Computed values

PBE0 gives β-Ga2O3 [C2/m] (-1% uniaxial strain along [010]) a calculated smallest direct gap of 4.961 eV. Measurements on unstrained Ga2O3 (β, C2/m) find a smallest direct gap of 4.9 eV (ARPES).
r2SCAN+rVV10 gives δ-Sb2Te a density of states within about 0.2 eV of the Fermi level of 0.071 states/eV per atom.
r2SCAN gives Ru5Ta3 [#55] a formation energy of -0.4 eV per atom.
PBEsol gives K5H4F [Immm] a hole mass (harmonic mean over directions) of 1.556 m_e, a shear modulus (Hill average) of 12.33 GPa, a Young's modulus (Hill average) of 29.89 GPa, a Poisson's ratio (Hill average) of 0.212 and a longitudinal speed of sound in a polycrystal of 4.432 km/s.
r2SCAN+rVV10 predicts that a cubic TiN (100)/full-Heusler Co2MnSn (111) stack, fit 2 has a work of separation of 3.25 J/m², a shortest distance across of 1.80 Å and a contact potential of -1.32 eV.
r2SCAN gives Au4Ag4Pd3 [#38] a resistivity times mean free path along worst axis of 18.1 ×10⁻¹⁶ Ω m².
r2SCAN predicts that RhCo2W [#63] (remark: metallic, and in good metals electrons carry most of the heat) has a bulk over shear modulus of 2.04, a longitudinal sound speed of 5.69 km/s, a transverse sound speed of 3.10 km/s, a mean sound speed of 3.46 km/s, a Debye temperature of 443 K and a minimum lattice thermal conductivity of 1.2 W/(m K).
HSE06 predicts that orthorhombic magnesium silicon nitride [#33] has a mean electron effective mass of 0.36 electron masses.
r2SCAN+D3(BJ)-ATM gives the (110) surface plane of RhTa5 [#123] (4.6 Å film) a work function of 4.5 eV.
MGGAC gives Al3NiMn2 [#123] a calculated band gap of 0.0 eV.
r2SCAN and r2SCAN+rVV10 gives ordered W0.75Mo0.25Se2 [#187] (remark: signs depend on the cell's orientation) a Pockels coefficient (r22) of -0.10 pm/V.
r2SCAN predicts that K4P2Se6·4H2O [#64] has an energy above hull of 0.0 meV/atom, a cohesive energy of 3.33 eV/atom and a density of 2.85 g/cm³.
r2SCAN predicts that TiAuZn6 [P4/mmm] has a resistivity times mean free path along worst axis of 22.0 ×10⁻¹⁶ Ω m².
SevenNet-0 (machine-learned potential) gives hcp aluminium [#194] (-0.8% uniaxial strain along [0001]) a lowest optical phonon at the zone centre (negative if imaginary) of 124.7 cm⁻¹.
r2SCAN+rVV10 gives Al2MgTe4 [#121] (at 300 K) a median speed (heat carriers along the worst direction) of 1.4 km/s and a median lifetime (heat carriers along the worst direction) of 46 ps.
r2SCAN+U+rVV10 gives MnRb2Br4 [#139] a mean Bader basin volume (Rb) of 29.6 Å³, a mean Bader basin volume (Mn) of 11.9 Å³ and a mean Bader basin volume (Br) of 39.8 Å³.
r2SCAN gives wurtzite boron monophosphide [#186] a bulk modulus of 170 GPa. In the lab, BP (F-43m) shows a bulk modulus of 172 GPa.
HSE06 predicts that TiVAl2 [I4/mmm] has a calculated band gap of 0.0 eV.
r2SCAN gives MoTa2Ti3B4 [#38] (remark: metallic, and in good metals electrons carry most of the heat) a bulk over shear modulus of 1.33, a longitudinal sound speed of 7.22 km/s, a transverse sound speed of 4.42 km/s, a mean sound speed of 4.88 km/s, a Debye temperature of 639 K and a minimum lattice thermal conductivity of 1.7 W/(m K).
r2SCAN predicts that PtZrGe [#62] has a volume of 17 Å³ per atom. In the lab, it shows a volume of 16.91 Å³/atom (295 K, diffraction).
r2SCAN+rVV10 predicts that GdTl2LiCl6 [#2] has an electrons per atom (filled shells, Cl 3p) of 5.5 and a band centre from the valence band top (filled shells, Cl 3p) of -1.45 eV.
r2SCAN with spin–orbit coupling gives PtNi5Co2 [#55] a magnetic anisotropy constant of 0.70 MJ/m³, a magnetic anisotropy energy of 0.056 meV per magnetic atom, a magnetic anisotropy field of 1.7 T, a magnetic hardness parameter of 0.92, a bound on the energy product of 209 kJ/m³ and a spin magnetisation of 1.02 T.
r2SCAN+D4 predicts that a neutral Al vacancy in AlB4P3As2 [R3m] (70-atom cell, from the pure elements) has a formation energy of 0.6 eV.
r2SCAN+U predicts that potassium tetrafluoromanganate(III) (KMnF4) [#14] has a volume of 14 Å³ per atom. In the lab, KMnF4 (P21/c) shows a volume of 14.15 Å³/atom (293 K, diffraction).